ZrTaCSn [P-3m1] / MACE-MPA-0 (machine-learned potential) / cell volume per atom: 16.9 A^3/atom
Rb4CeO4 [P-1] / r²SCAN+SOC / energy separation of the spin-split valence bands: 0.00 meV / valence-band spin-splitting strength αv: 0.00 eV Å / conduction-electron spin splitting: 0.00 meV / k-linear conduction-band spin-splitting coefficient: 0.00 eV Å
CsIO3 (cesium iodate) [R3m], at 300 K / r²SCAN / cubic-to-harmonic force ratio in percent at classical thermal displacements: 18 / 100 × τ_4ph⁻¹/τ_total⁻¹ for heat-carrying modes: 19 / percentage of lattice thermal conductivity from wave-like tunnelling: 9
RaCo2N2 [I4/mcm] / r²SCAN / Co–N nearest-neighbor distance: 1.75 Å / Ra–N nearest-neighbor distance: 3.26 Å
Yb4Os6O19 [I23], 189Os Mössbauer spectrum / r²SCAN / δ(Os) relative to the ¹⁸⁹Ir source: -0.07 mm/s
zinc-blende beryllium polonide [F-43m] / r²SCAN / cell volume per atom: 25.3 A^3/atom
wurtzite-derived beryllium silicon nitride, Be-site Li (LiBe) / r²SCAN with HSE06 band edges (remark: further charges may be stable) / emission linewidth at 300 K for electron capture by the 0 charge state: 0.69 eV
Ca2FeTa2O8 [C2/c] / r²SCAN+U / B0: 108 GPa
La3AlGe3 [Imm2] / r²SCAN / plasma energy: 2.72 eV / root-mean-square Fermi velocity: 4.02 ×10⁵ m/s / ρλ: 28.5 ×10⁻¹⁶ Ω m² / minimum plasma frequency: 1.89 eV / maximum plasma frequency: 3.56 eV / resistivity × MFP along the best axis: 17.9 ×10⁻¹⁶ Ω m²
Sr3Ce2PuN6 [C2/m] / r²SCAN / Ce 5d orbital occupancy per atom: 1.7 / occupied Ce 5d band center relative to the valence band maximum: -2.35 eV / Ce 4f orbital occupancy per atom: 0.9 / occupied Ce 4f band center relative to the valence band maximum: -1.33 eV / Pu 6d orbital occupancy per atom: 1.7 / occupied Pu 6d band center relative to the valence band maximum: -2.40 eV
Au4SiP8 [I41/a] / HSE / theoretical lowest direct bandgap: 1.58 eV / theoretical band gap with SOC: 1.22 eV / theoretical direct gap Eg,dir with spin-orbit coupling included: 1.56 eV
Mn3TiSe6 [R3], at 300 K / r²SCAN / cubic-to-harmonic force ratio in percent at classical thermal displacements: 23 / 100 × τ_4ph⁻¹/τ_total⁻¹ for heat-carrying modes: 6 / percentage of lattice thermal conductivity from wave-like tunnelling: 14
Lu3Ga5O12 garnet, O-site N (NO) / r²SCAN with HSE06 band edges / trap level Et − Ev (−/0): 2.42 eV / trap depth Ec − Et (−/0): 2.78 eV
YNiAu [P21/c], (001) surface, 13.7 Å film / HSE12s / density of states N(E) averaged over approximately EF ± 0.2 eV: 0.500 states/eV per atom
Ni5Cu6 [C2/m], (100) surface, 12.2 Å film / DFT-LDA (remark: doubtful: it includes the strain energy of another functional's geometry) / surface energy: 2.84 J/m2
Rh2CrGe [I4/mmm] / r²SCAN / average interband ε₂ between 800 and 2500 nm: 24
CuCd2GaSe4 [I-42m], at 300 K / r²SCAN+rVV10 / 50% thermal conductivity accumulation frequency at 100 nm grain size: 36 cm^-1 / 90% thermal conductivity accumulation frequency at 100 nm grain size: 97 cm^-1
TaNb3C2As2 [P3m1] / WC / density of states N(E) averaged over approximately EF ± 0.2 eV: 0.349 states/eV per atom
SrHfTiIr2 [I-4m2] / r²SCAN / average Sr Bader charge: 1.35 e / average Hf Bader charge: 1.48 e / average Ti Bader charge: 1.35 e / average Ir Bader charge: -2.09 e
SrPbCr2O8 [I-4m2] / HSE / B0: 61 GPa
MgPt2Zn5 [Immm] / r²SCAN / D(EF) with spin-orbit interaction: 0.29 per eV per atom / binding energy per atom relative to free atoms (SOC included): 2.80 eV atom⁻¹
GdIrCu [Imma] / r²SCAN / unscreened Drude plasma energy: 3.62 eV / lowest bare plasma energy over all polarisations: 3.45 eV / energy of the lowest plasmon mode: 13.47 eV / solar absorptivity of the opaque material: 41 % / visible light transmittance of a 10 nm film: 19 % / hyperbolic bandwidth: 0.00 eV
Sr3Ca2Pt2 [C2/m] / r²SCAN / plasma energy: 2.05 eV / root-mean-square Fermi velocity: 4.12 ×10⁵ m/s / ρλ: 52.2 ×10⁻¹⁶ Ω m² / minimum plasma frequency: 1.68 eV / maximum plasma frequency: 2.37 eV / resistivity × MFP along the best axis: 44.4 ×10⁻¹⁶ Ω m²
CoCrSe2 [Pmm2], at 300 K / r²SCAN+rVV10 (remark: metallic, and in good metals electrons carry most of the heat; the lattice part leaves out scattering by electrons, so may be too high) / lattice thermal conductivity κL of an individual 100 nm crystallite along the a axis: 7.1 W/(m K) / intragranular κ_lat along the b axis (grain size 100 nm): 7.3 W/(m K) / phonon thermal conductivity in the c direction inside one 100 nm grain: 0.88 W/(m K)
Cs3Cd2MnF9 [P-3m1] / r²SCAN+U shifted to the HSE06 gap / refractive index n (λ → ∞): 1.58 / ε∞: 2.50 / real part of the complex refractive index at 589 nm: 1.59 / long-wavelength birefringence: 0.000 / refractive-index anisotropy at 589 nm: 0.000 / Abbe number: 63
BaSrTi2O6(100) [perovskite (110)] on top of La2Zr2O7(110) / r²SCAN+rVV10 / work of separation (WoS): 0.742 J/m2 / closest atomic contact across the interface: 2.08 Å / interface dipole: 0.683 eV
Cs2MgU3O12 [R-3m] / r²SCAN / plasma energy: 1.08 eV / root-mean-square Fermi velocity: 1.23 ×10⁵ m/s / ρλ: 56.7 ×10⁻¹⁶ Ω m² / minimum plasma frequency: 0.95 eV / maximum plasma frequency: 1.32 eV / resistivity × MFP along the best axis: 39.3 ×10⁻¹⁶ Ω m²
(01-12) BaGa2Sb2O7 surface [R32] / r²SCAN / surface energy: 0.79 J/m2
vacancy-ordered double perovskite cesium hexachlorotungstate(IV) / r²SCAN+U+rVV10 / me* (DOS): 7.1 mₑ / effective density of states in the conduction band at 300 K: 4.8e+20 per cm³ / energy difference from the first conduction band to the next with the same spin: 0.92 eV / hole effective mass mp*: 6.3 mₑ / density-of-states mass md* for holes: 6.0 mₑ / valence-band effective DOS at 300 K: 3.7e+20 per cm³
CdTe (cadmium telluride) / r²SCAN / cell volume per atom: 35.3 A^3/atom [measured: volume 34.01 Å³/atom (diffraction)]
TlMgAlCl6 [P312] / r²SCAN+rVV10 / me* (DOS): 2.0 mₑ / effective density of states in the conduction band at 300 K: 7e+19 per cm³ / splitting between the lowest and second-lowest conduction bands: 0.38 eV / hole effective mass mp*: 0.83 mₑ / density-of-states mass md* for holes: 1.6 mₑ / valence-band effective DOS at 300 K: 5e+19 per cm³
NaLiTi2O4 [P1] / r²SCAN+U shifted to the HSE06 gap / theoretical absorption onset relative to the band gap: 0.69 eV / threshold energy for direct absorption of 10 per micrometer: 2.50 eV / α at 589 nm (direct transitions only): 0.13 per μm / limiting efficiency of a 0.5-micrometre-thick solar cell based on the direct absorption spectrum: 11.5 %